formula, symmetry, case, experimental value, functional, remark, result
2H-MoS2, #194, -, -, HSE06 + SOC, -, undoped Seebeck coefficient with scattering by density of states (900 K) 608 μV/K
Ho(SeO3)Cl, #62, -, "volume = 18.24 Å³/atom (293 K, diffraction)", DFT (r2SCAN), -, volume 18.3 Å³/atom
Sc3Ru2Si4, C2/m, -, -, DFT (r2SCAN), -, interband ε2 (3 eV) 13; interband ε2 (5 eV) 9.4
Na2NiO2, #36, -, -, hybrid DFT (HSE06), -, theoretical least direct gap 4.02 eV; theoretical band gap with spin-orbit coupling 3.84 eV
AuAlSe2, #84, -, -, r2SCAN+rVV10, -, "rms displacement at 298 K (Au, c) 0.148 Å; rms displacement at 298 K (Au, perpendicular to c) 0.165 Å; rms displacement at 298 K (Al, c) 0.115 Å; rms displacement at 298 K (Al, perpendicular to c) 0.164 Å; rms displacement at 298 K (Se, c) 0.136 Å; rms displacement at 298 K (Se, perpendicular to c) 0.155 Å"
ordered Ba0.5Sr0.5TiO3, #107, -, -, DFT (r2SCAN), signs depend on the cell's orientation, second-harmonic coefficient (d33) 12.4 pm/V; second-harmonic coefficient (d31) 8.61 pm/V
ZrCr2Se8, #164, -, -, r2SCAN+rVV10, doubtful: it includes the strain energy of another functional's geometry, formation energy -0.24 eV/atom
Zr2Pt2Ge, #127, -, -, DFT (r2SCAN), -, states at the Fermi level per eV per atom of its element (Zr 4d) 0.53; states at the Fermi level per eV per atom of its element (Pt 5d) 0.14; states at the Fermi level per eV per atom of its element (Ge 4s) 0.046; states at the Fermi level per eV per atom of its element (Ge 4p) 0.25
Pb3As2O8, #12, -, Pb3As2O8 (phase not stated): density = 7.8 g/cm³, r2SCAN+rVV10, -, density 7.820 g/cm³; mean distance to the nearest neighbour 1.872 Å; lattice constant a 9.515 Å; lattice constant b 5.940 Å; lattice constant c 7.564 Å; β of the conventional cell 116.7 °
monoclinic ZrO2, P21/c, F on O's site next to Ti on Zr's site, -, DFT (r2SCAN), -, binding energy (positive if they attract) (F_O(+1) + Ti_Zr(0) → F_O–Ti_Zr(+1)) 0.11 eV; binding energy (positive if they attract) (F_O(+1) + Ti_Zr(-1) → F_O–Ti_Zr(0)) 0.43 eV
VMo2CrO6, #146, pressure: 4 GPa, -, DFT (r2SCAN), -, lattice constant a 4.614 Å; lattice constant c 15.68 Å; density 6.735 g/cm³; mean distance to the nearest neighbour 1.971 Å; shortest distance from Cr to its first shell of neighbours 1.959 Å; longest distance from Cr to its first shell of neighbours 2.036 Å
CsLiMgTe2, #119, -, -, PET-MAD-S 1.6+D3(BJ) (machine-learned potential), -, formation energy -1.30 eV/atom